First-principles data

crystal & symmetry & case & observed & method & remark & result \\
\hline
perovskite BaZrS3 & Pnma & S vacancy, site 4c at 0.5 0.25 0.56 & - & HSE06 & further charges may be stable & transition level above valence band (+2/+1) 1.81 eV; transition level below conduction band (+2/+1) 0.00 eV; transition level above valence band (+1/0) 1.81 eV; transition level below conduction band (+1/0) 0.00 eV \\
tetragonal GeHfTe(001) surface & P4/nmm & slab: large & - & r2SCAN & - & adsorption energy of F by r2SCAN -0.42 eV \\
monoclinic KO$_{2}$Sb & C2/c & 300 K & - & r2SCAN & - & frequency below which heat is carried in 100 nm grains (50%) 51 cm-1; frequency below which heat is carried in 100 nm grains (90%) 370 cm-1 \\
orthorhombic AgScSe$_{2}$ & Ama2 & - & - & r2SCAN & - & hole mass (harmonic mean over directions) 0.730 m_e \\
CaCrO4 & I41/amd & - & - & r2SCAN + spin-orbit coupling & - & valence spin splitting 0.00 meV; valence spin splitting coefficient α 0.00 eV Å; conduction spin splitting 0.00 meV; conduction spin splitting coefficient α 0.00 eV Å \\
kappa-Ga2O3 & Pna21 & - & - & r2SCAN & no self-trapped carrier was found & electron self-trapping energy 0.00 eV \\
tetragonal Cr$_{2}$O$_{6}$Re & P4$_{2}$/mnm & - & - & HSE06 & - & theoretical band gap 1.4 eV \\
rhombohedral B$_{6}$Ba$_{2}$MgO$_{12}$ & R-3 & 600 K & - & r2SCAN & - & cubic forces at classical thermal displacements percent of harmonic 19 \\
lime (CaO) & - & - & highest zone-centre phonon 295 cm⁻¹ (infrared dielectric response) & r2SCAN0 & without LO-TO splitting & top optical phonon 297 cm⁻¹ \\
orthorhombic Cs$_{2}$Pd$_{3}$Se$_{6}$U & Fmmm & - & - & r2SCAN+rVV10 & - & theoretical band gap 0.2 eV \\
melt-quenched amorphous Si$_{23.9}$Sc$_{8.1}$La$_{3.2}$O$_{64.8}$ & - & - & - & a learned potential & - & density 2.913 g/cm³; number density 69.821 atoms/nm³; mean coordination of the cations 4.611 \\
monoclinic In$_{4}$LaZn & P2$_{1}$/m & - & - & r2SCAN & - & quadrupole coupling size (Zn) 1.83 MHz; highest NQR line (Zn) 0.547 MHz \\
monoclinic La$_{5}$Zn$_{4}$ & C2/m & - & - & r2SCAN & - & plasma frequency 1.96 eV; rms Fermi velocity 2.21 ×10⁵ m/s; resistivity times mean free path 31.1 ×10⁻¹⁶ Ω m²; lowest plasma frequency 1.66 eV; highest plasma frequency 2.21 eV; resistivity times mean free path along best axis 25.2 ×10⁻¹⁶ Ω m² \\
Rb2Zn3ScF12 & R-3m & - & - & r2SCAN & - & mean Bader basin volume (Rb) 30.5 Å³; mean Bader basin volume (Zn) 7.8 Å³; mean Bader basin volume (Sc) 8.1 Å³; mean Bader basin volume (F) 15.4 Å³ \\
arsenopyrite-type AsFeSe & - & electron carriers & - & r2SCAN + spin-orbit coupling & The undoped crystal's own electrons and holes change the coefficient by 10 μV/K or more up to 10¹⁹ per cm³ at 600 K and up to 10²⁰ at 900 K, and the second set's often at heavier doping and lower temperature too. Those values hang on the gap, and on giving electrons and holes the same relaxation time. r2SCAN usually makes a gap too narrow & highest power factor over relaxation time (300 K) 11 ×10¹⁰ W/(m K² s); highest power factor over relaxation time (600 K) 31 ×10¹⁰ W/(m K² s); highest power factor over relaxation time (900 K) 44 ×10¹⁰ W/(m K² s) \\
Cu(001) coating on Mo$_{2}$C(111) (ζ-Fe2N type) & - & - & Cu on Mo2C: work of adhesion 2.5 J/m² (1373 K, liquid metal, nonreactive, contact angle) & r2SCAN+rVV10 & - & work of separation 3.38 J/m²; work of adhesion (at most twice the metal's surface energy) 3.38 J/m²; contact angle 47.7 degrees; spacing 1.14 Å \\
monoclinic C$_{2}$Ti$_{3}$ & C2/m & - & - & r2SCAN & - & shear modulus 132 GPa; Young's modulus 319 GPa; Poisson ratio 0.21; density 4.59 g/cm³; hydrostatic bulk modulus 182 GPa; universal anisotropy index 0.08 \\
AgHg2AlS4 & I-42m & - & - & r2SCAN shifted to the HSE06 gap & - & theoretical onset above band gap 0.10 eV; onset of direct absorption at 10 per μm 2.93 eV; direct absorption at 589 nm 5.3 per μm; efficiency of an ideal solar cell 0.5 μm thick by direct absorption 28.1 % \\
triclinic Cd$_{2}$SSe$_{7}$Si$_{3}$ & P1 & bands: hse06, direction: fastest, kelvin: 300, field: 100, length: 50, deformation: 0.5 & - & ensemble Monte Carlo (on r2SCAN's valleys corrected by HSE06, with an input set by hand) & with an input chosen by hand & maximum drift velocity of electrons 1.24 10⁷ cm/s; field at which electrons reach 90% of their maximum velocity 73 kV/cm; drift velocity of electrons at 100 kV/cm 1.24 10⁷ cm/s; mean energy of electrons at 100 kV/cm 0.222 eV; mean velocity of electrons over their first 50 nm at 100 kV/cm 1.28 10⁷ cm/s; electron mobility along the field by Monte Carlo 210 cm²/(V s) \\
tetragonal PdRhRu & P4/nmm & - & - & r2SCAN & - & absorption of a small sphere in water (400 to 700 nm) 7.1 μm²/μm³; absorption of a small sphere in water (700 to 1350 nm) 1.5 μm²/μm³ \\
tetragonal AlAs$_{4}$Ga$_{2}$In & I-42m & - & - & rVV10 & - & energy of formation -0.3 eV per atom \\
CaCO3 & P321 & - & - & r2SCAN & - & rms displacement along one axis at 0 K (Ca) 0.051 Å; rms displacement along one axis at 0 K (C) 0.055 Å; rms displacement along one axis at 0 K (O) 0.069 Å \\
monoclinic Bi$_{4}$O$_{11}$V$_{2}$ & Cm & - & - & r2SCAN & - & energy above hull 39 meV/atom; cohesive energy 4.77 eV/atom; density 7.20 g/cm³; formation energy with spin-orbit coupling -1.737 eV/atom \\
orthorhombic AuFrMgS$_{2}$ & Cmme & - & - & r2SCAN+rVV10 shifted to the HSE06 gap & - & refractive index at 589 nm (along a) 2.32; refractive index at 589 nm (along b) 2.24; refractive index at 589 nm (along c) 2.35 \\